Measured properties

## H5C2NO (Pnma, 72 atoms per cell, 293 K, diffraction)
Lab-measured results
unit-cell volume: 721.8 Å³, or 10.03 Å³ per atom

## PrRhC2 (orthorhombic Amm2, Amm2, Z = 2, powder XRD)
Lab-measured results
unit-cell volume: 114.9 Å³, or 14.36 Å³ per atom

## NiFe2O4 (inverse spinel, Fd-3m, 56 atoms per cell)
Lab-measured results
unit-cell volume: 579.6 Å³, or 10.35 Å³ per atom

## RbAlH8N4 (P4/n, Z = 2, diffraction)
Lab-measured results
unit-cell volume: 295.4 Å³, or 10.55 Å³ per atom

## H4C5SN2O2 (Pbca, 112 atoms per cell, 295 K, diffraction)
Lab-measured results
unit-cell volume: 1316 Å³, or 11.75 Å³ per atom

## Mn7SiO12 (I41/acd, Z = 8, diffraction)
Lab-measured results
unit-cell volume: 1630 Å³, or 10.19 Å³ per atom

## Ba4In2Te2S5 (P4/mbm, Z = 2, X-ray diffraction at room temperature)
Lab-measured results
unit-cell volume: 772.8 Å³, or 29.72 Å³ per atom

## GaBO3 (R-3c, hexagonal axes, 30 atoms per cell, single crystal, 293 K, single-crystal X-ray diffraction)
Lab-measured results
unit-cell volume: 256.8 Å³, or 8.56 Å³ per atom

## PaPt3 (P63/mmc, Z = 2, powder, Debye-Scherrer X-ray diffraction)
Lab-measured results
unit-cell volume: 139.7 Å³, or 17.46 Å³ per atom

## Hf2Ir (Ti2Ni type, Fd-3m, 96 atoms per cell)
Lab-measured results
unit-cell volume: 1885 Å³, or 19.63 Å³ per atom

## C (Fd-3m, 8 atoms per cell, diffraction)
Lab-measured results
unit-cell volume: 45.38 Å³, or 5.67 Å³ per atom

## Ni3Sn (Mg3Cd type (D0_19), low-temperature form, P63/mmc, Z = 2, Ni-rich limit of homogeneity range)
Lab-measured results
unit-cell volume: 102.9 Å³, or 12.87 Å³ per atom

## DySF (P4/nmm, Z = 2, X-ray diffraction)
Lab-measured results
unit-cell volume: 97.82 Å³, or 16.30 Å³ per atom